Calculated properties

| Crystal | Symmetry | Case | Theory | Remark | Result | observed |
|---|---|---|---|---|---|---|
| Ba3U2SnS9 | P-3m1 | - | r2SCAN+rVV10 | - | size of the spin moment per uranium atom with spin-orbit interaction included 1.36 μ_B | - |
| P6/mmm NbB2(0001) on P-3m1 SrZn2P2(0001) | - | - | r2SCAN+rVV10 | - | shortest interatomic distance across the interface 2.57 Å; interface dipole barrier 0.52 eV | - |
| Dy3Si3O10F | P2_1/c | - | r2SCAN | - | volume per atom 12 Å3/atom | volume 12.44 Å³/atom (diffraction) |
| SrBiCuSe3 | P2_1/m | neutral vacant selenium site, lattice site 2e, (x, y, z) = (0.78, 0.25, 0.49), at the Se-rich chemical potential | r2SCAN+rVV10 | - | ΔE_f 2.4 eV | - |
| Sr2PbSe3 | Immm | - | r2SCAN+rVV10 shifted to the HSE06 gap | - | calculated E_onset − E_g 0.05 eV; energy at which direct absorption first reaches 10 per micrometre 2.66 eV; direct optical absorption coefficient α at λ = 589 nm 0.00 per μm; theoretical maximum power conversion efficiency of a 0.5 μm thick solar cell from direct absorption 10.1 % | - |
| AgZnGaS3 | Cm | - | PET-OMAD-S (machine-learned potential) | - | lowest q = 0 optical phonon frequency ν_opt (minus sign if imaginary) 48.93 cm⁻¹ | - |
| CoPtCu6 | P-6m2 | - | HISS | - | calculated band gap 0.0 eV | - |
| rhombohedral BiFeO3 | R3c | - | HSE06 | - | calculated band gap 3.5 eV | - |
| Nd(NH2SO3)3·2H2O | P-1 | (01-1) surface, terminated by O (out of HO) over H, H (out of HO) and HSO, from the bulk band edges | r2SCAN+rVV10 | 4f levels left out | surface electron affinity 1.9 eV | - |
| CuMg2(PO4)2 | P-1 | - | r2SCAN | - | local magnetic moment on Cu 0.70 μ_B | - |
| TiV2Mn3 | P4/mmm | - | r2SCAN | metallic, and in good metals electrons carry most of the heat | ratio of bulk modulus to shear modulus 0.74; speed of sound (longitudinal) 4.98 km/s; speed of sound (transverse waves) 3.46 km/s; v_m 3.76 km/s; Debye temperature θ_D 473 K; lower limit of lattice thermal conductivity 1.2 W/mK | - |
| AlVO4 | P63mc | - | HSE06 | - | optical dielectric constant 2.36; refr. index 1.54; Δn 0.003; sub-bandgap reflectance 0.045; electronic polarizability α_e 9.36 Å³ per formula unit | - |
| BiInS | C2/m | - | HSE06 | - | calculated band gap 0.8 eV | - |
| ordered Hf0.5Zr0.5Mo3N4 | Fmmm | - | PBEsol | - | volume per atom 10 Å3/atom | - |
| HoNiB4 | I4/mmm | - | r2SCAN | - | principal EFG component V_zz at the Ni site -3.45 ×10²¹ V/m²; EFG asymmetry parameter η at the Ni site 0.76; magnitude of C_Q(Ni) 13.5 MHz; highest zero-field quadrupole resonance frequency of the Ni nuclei 7.39 MHz | - |
| Ho7Co4InGe12 | P4/m | - | r2SCAN | - | real permittivity ε′ at 633 nm 6.5; dielectric loss factor ε″ at 633 nm wavelength 21 | - |
| Ti6AlC4 | Cmcm | - | r2SCAN | - | principal EFG component V_zz at the Al site 1.39 ×10²¹ V/m²; EFG asymmetry parameter η at the Al site 0.03; magnitude of C_Q(Al) 4.94 MHz; highest zero-field quadrupole resonance frequency of the Al nuclei 1.48 MHz | - |
| MgP4 (magnesium tetraphosphide) | P2_1/c | temp. 600 K | r2SCAN | - | phonon thermal conductivity along the a axis 3.1 W/mK; lattice thermal conductivity along [010] 3.7 W/mK; κ_L,c 4.2 W/mK | - |
| Sr2Ni(SeO3)2Cl2 | P2_1/c | - | r2SCAN+U | - | magnitude of C_Q(Ni) 16.6 MHz; highest zero-field quadrupole resonance frequency of the Ni nuclei 8.31 MHz; principal EFG component V_zz at the Se site -35.4 ×10²¹ V/m²; EFG asymmetry parameter η at the Se site 0.11; principal EFG component V_zz at the Cl site 7.69 ×10²¹ V/m²; EFG asymmetry parameter η at the Cl site 0.60 | - |
| BaAg2GaAl | Imm2 | - | r2SCAN | - | absorptive part of the interband relative permittivity at 0.5 eV 18; absorptive part of the interband relative permittivity at 0.75 eV 26; absorptive part of the interband relative permittivity at 1 eV 30; absorptive part of the interband relative permittivity at 1.25 eV 26; absorptive part of the interband relative permittivity at 1.5 eV 30; absorptive part of the interband relative permittivity at 2 eV 18 | - |
| LiSi2N3 | Cmc2_1 | lithium-site iron, at the chemical potential limit most favorable to the defect | r2SCAN with HSE06 band edges | - | defect formation energy ΔH_D,q (q = -3, E_F = E_V) 18.68 eV | - |
| double perovskite Ba2TmNbO6 | - | oxygen-site nitrogen, at the chemical potential limit most favorable to the defect | r2SCAN with HSE06 band edges | further charges may be stable | defect formation energy ΔH_D,q (q = 0, E_F = E_V) 2.10 eV; defect formation energy ΔH_D,q (q = -1, E_F = E_V) 3.83 eV | - |
| Al2MoO6 | P4_2/mnm | aluminum-site silicon | HSE06 | further charges may be stable | ε(+/0) − E_v 1.63 eV; E_c − ε(+/0) 0.58 eV | - |
| BaNbSb2 | R-3m | - | r2SCAN | - | volume per atom 30 Å3/atom | - |